r²SCAN+rVV10 run on Pb₂BrCl₃ (space group Pmn2₁, no. 31) finished: ρ = 6.26 g/cm^3, signed distance to the hull of all other phases (positive above) = 3 meV/atom, cohesion energy = 3.30 eV atom⁻¹
VASP (PBEsol) run on ZnTe with 10% CdTe, doped with 10^20 cm⁻³ P, grown at 950 °C with anion share 0.4 and 10^−1 bar of hydrogen, annealed at 400 °C finished: log10 p (cm^-3) = 20.00, acceptor transition level relative to the VBM = 0.0452 eV, log10 of the compensating charge density in cm⁻³ = 15.13, solute supersaturation Δμ = -0.0541 eV
r²SCAN+rVV10 run on BiSbCl₂ (space group C2/m, no. 12) finished: mean atomic volume = 30.5 Å^3/atom
PBE run on BaCr₂O₄ (space group Fd-3m, no. 227) finished: maximum local magnetic moment = 2.49 μB, magnetization = 0.74 T, energy of the lowest non-ferromagnetic order relative to the ferromagnetic state = 8 meV per magnetic atom
Slack's formula on r²SCAN+rVV10's elastic constants run on NaTlB₂S₆ (space group P1, no. 1) finished: phonon thermal conductivity at room temperature (Slack model) = 0.9 W/mK
r²SCAN+U run on Nd₄Ni₄O₁₁ (space group P-1, no. 2) finished: ΔHf = -2.47 eV atom⁻¹
HSE06 run on NiCoFeO4 (space group Imma) finished: maximum local magnetic moment = 4.00 μB, magnetization = 0.49 T
PBE run on rocksalt lithium bromide finished: mean atomic volume = 20.9 Å^3/atom [observed: volume 20.81 Å³/atom (diffraction)]